Simulation summary

When Ti4Ga2AlGe5 (space group I-4m2, No. 119) is calculated with r²SCAN, the L* (CIELAB colour) is 78, the redness (a*) is -2, the CIELAB yellow-blue coordinate b* is 4 and the chroma in the CIE L*a*b* colour space is 4. We ran r²SCAN on NaRh2O4 (space group Pnma) and found that its Curie temperature is 72 K, its molecular-field ordering temperature is 147 K, its Curie–Weiss θ is 147 K and its magnon bandwidth is 189 meV. We ran r²SCAN on Ba3AgSb2O9 (space group P-3m1, No. 164) and found that its shear modulus G is 50.7 GPa, its Young modulus is 135 GPa, its Poisson's ratio is 0.33, its density is 6.98 g cm⁻³, its bulk modulus B is 131 GPa and its A^U is 0.98. When the (001) face of ZrMnRh2 (space group P4/mmm, No. 123) (a half-occupied layer of ZrMn termination above 2 Rh) is calculated with r²SCAN, the directionally averaged tensile surface stress is 1.2 N/m. When BaScTe2F (space group P4/mmm, No. 123) is calculated with r²SCAN+rVV10, the stiffness matrix element C11 is 112 GPa, the stiffness matrix element C12 is 30.8 GPa, the stiffness matrix element C13 is 20.8 GPa, the stiffness matrix element C33 is 135 GPa, the stiffness matrix element C44 is 27.8 GPa and the stiffness matrix element C66 is 27.3 GPa. We ran r²SCAN on CaZnPF (space group P4/nmm) and found that its calcium phonon band centre is 185 cm⁻¹, its zinc phonon band centre is 141 cm⁻¹, its phosphorus phonon band centre is 254 cm⁻¹ and its fluorine phonon band centre is 270 cm⁻¹. When Bi2ZnMnO6 (space group R3, No. 146) (calculated at 300 K) is calculated with r²SCAN+U, the κ_ph is 2.9 W/mK, the isotopically pure κ_ph is 2.9 W/mK, the lattice thermal conductivity at a grain size of 100 nm is 2.1 W/mK, the phonon thermal diffusivity D_ph is 1.0 mm²/s, the C_V per unit volume is 2.79 MJ/(m³ K) and the heat-capacity-weighted anharmonic linewidth-to-frequency ratio in percent is 4.3. We ran r²SCAN+rVV10 on Hg2PaBr4 (space group C2/m) and found that its shortest Pa–Br distance is 2.70 Å and its shortest Hg–Hg bond length is 3.29 Å. We ran r²SCAN+rVV10 on HfI3 (space group P63/mcm, No. 193) and found that its DOS(E_F) (with SOC) is 0.36 per eV per atom. When VMoGaC (space group P-6m2, No. 187) is calculated with r²SCAN, the net spin moment is 0.00 μB per atom. When Sr3CoNb2O9 (space group C2/m, No. 12) is calculated with r²SCAN+U, the ΔE_hull is 0.0 meV/atom and the density is 5.58 g cm⁻³. When amorphous C60H40 at 1.737 g/cm³ is calculated with r²SCAN+rVV10 (remark: a learned potential made the glass; this method failed its lab check; its conductivities tend to be low), the Allen–Feldman κ at 100 K is 0.351 W/mK, the Allen–Feldman κ at 150 K is 0.544 W/mK, the Allen–Feldman κ at 200 K is 0.708 W/mK, the Allen–Feldman κ at 250 K is 0.843 W/mK, the Allen–Feldman κ at 400 K is 1.12 W/mK and the Allen–Feldman κ at 500 K is 1.23 W/mK. We ran r²SCAN on WMo6Cr (space group P4/mmm, No. 123) and found that its stiffness matrix element C11 is 412 GPa, its stiffness matrix element C12 is 197 GPa, its stiffness matrix element C13 is 144 GPa, its stiffness matrix element C33 is 478 GPa, its stiffness matrix element C44 is 107 GPa and its stiffness matrix element C66 is 165 GPa. We ran r²SCAN+U on FrNp3O9 (space group P-1, No. 2) and found that its Bader partial charge averaged over Fr sites is 0.93 e, its Bader partial charge averaged over Np sites is 2.86 e and its Bader partial charge averaged over O sites is -1.06 e. When 37.3Ta2O5·21.4Lu2O3·41.3HfO2 glass is calculated with r²SCAN+rVV10 (remark: a learned potential made the glass), the Cahill-Pohl minimum thermal conductivity at room temperature is 0.79 W/mK, the high-temperature k_min from the Cahill model is 0.85 W/mK, the longitudinal sound velocity v_l is 4.13 km s⁻¹ and the shear sound velocity is 2.23 km s⁻¹. When C26H24CoN2O12 (space group P-1) is calculated with r²SCAN+rVV10, the electric field gradient V_zz at N is -7.11 ×10²¹ V/m², the EFG asymmetry parameter η at the N site is 0.18, the N quadrupolar coupling constant C_Q (absolute value) is 3.52 MHz, the highest N NQR frequency is 2.80 MHz, the electric field gradient V_zz at Co is -11.7 ×10²¹ V/m² and the EFG asymmetry parameter η at the Co site is 0.90. When the (110) surface of Ca7Ni4Sn13 (space group P4/m) (ending in Sn over Ni) is calculated with r²SCAN, the E_vac − E_F is 4.36 eV. When K2GeSi3O9 (space group P63/m) is calculated with r²SCAN, the energy separation between the two highest valence bands is 0.00 eV. When In3SeS3 (space group I-43m, No. 217) is calculated with r²SCAN, the L* (CIELAB colour) is 56, the redness (a*) is -3, the CIELAB yellow-blue coordinate b* is -10 and the chroma in the CIE L*a*b* colour space is 11. We ran r²SCAN+U shifted to the HSE06 gap on Ba2NiTeO6 (space group R-3m) and found that its static refractive index n(0) is 1.96, its clamped-ion dielectric permittivity ε(∞) is 3.82, its index of refraction n for 589 nm light is 1.99, its birefringence in the long-wavelength limit is 0.024, its Δn(589 nm) is 0.028 and its ν_d is 36. We ran PBEsol on BaCaBeSb2 (space group Cmc21, No. 36) (+0.8% isotropic strain within the (100) plane) and found that its strain energy per atom is 0.810 meV/atom and its mean biaxial stress (tension positive) is 0.557 GPa. We ran HSE06+D3 on O1-NiO2 (+1.5% uniaxial strain parallel to [0001]) and found that its calculated minimum direct energy gap is 2.913 eV. When interstitial S in RbNaS (space group P4/nmm) is calculated with r²SCAN+rVV10 with HSE06 band edges, the zero-phonon line energy E_ZPL for capture of a hole by the defect with charge -2 is 3.16 eV, the reorganisation energy λ for hole capture by a centre of charge -2 is 1.49 eV, the average phonon energy for hole capture in charge state -2 is 10 meV, the S (Huang–Rhys, lower bound) for h⁺ capture at q = -2 is 142.2, the classical nonradiative hole-trapping barrier (defect charge -2 before capture) is 0.47 eV and the PL peak position for radiative hole capture by the -2 charge state is 1.67 eV. We ran r²SCAN on La6MgGe2S14 (space group P3) and found that its Pugh's ratio B/G is 1.92, its v_l is 4.97 km s⁻¹, its shear wave velocity is 2.75 km s⁻¹, its Debye sound velocity v_D is 3.07 km s⁻¹, its Debye characteristic temperature is 317 K and its minimum lattice contribution to the thermal conductivity is 0.70 W/mK. We ran r²SCAN+rVV10 on PbS (space group P63mc) (at 300 K) and found that its phononic part of the thermal conductivity for heat flow along the crystallographic a axis is 1.5 W/mK, its lattice thermal conductivity κ_l in the b direction is 1.5 W/mK and its κ_ph ∥ c is 2.0 W/mK. When PbS (Fm-3m) is measured, the thermal conductivity is 2.3 W/(m K) (300 K) and the thermal conductivity is 2.12 W/(m K) (polycrystal, 300 K, less the electrons' part, laser flash). We ran r²SCAN on NiRh3Pt4 (space group I4/mmm, No. 139) and found that its magnetic moment on the nickel atom is 1.07 Bohr magnetons and its magnetic moment on the platinum atom is 0.34 Bohr magnetons. We ran GW (G0W0 from HSE06) on AlBN2 (space group Pc, No. 7) (uniaxial ε_[001] = +1.5%, ε_⊥ = 0) and found that its calculated band gap is 4.35 eV. We ran r²SCAN + spin-orbit coupling on n-type conduction in In2S5 (space group Cc, No. 9) and found that its S (300 K, doping 1e+18 cm⁻³) is -357 uV/K, its S (300 K, doping 1e+19 cm⁻³) is -172 uV/K and its S (300 K, doping 1e+20 cm⁻³) is -51 uV/K. When WFe2B4 (space group Immm, No. 71) is calculated with r²SCAN, the ε″ (interband, 3 eV) is 16 and the ε″ (interband, 5 eV) is 10. We ran r²SCAN on BaMgAu2In (space group I-4m2, No. 119) and found that its PDOS(E_F) of barium 5d orbitals per eV per atom of Ba is 0.77, its PDOS(E_F) of gold 5d orbitals per eV per atom of Au is 0.079, its PDOS(E_F) of indium 5s orbitals per eV per atom of In is 0.078 and its PDOS(E_F) of indium 5p orbitals per eV per atom of In is 0.90. We ran r²SCAN on V2Co9Zn (space group P4/mmm, No. 123) and found that its net magnetization is 0.77 T and its Fermi-level spin polarization is -86 %. We ran r²SCAN on the (110) face of Cs4SiTe4 (space group P-43n, No. 218) (remark: perhaps lowered by a distortion) and found that its surface energy γ is 0.25 J m-2.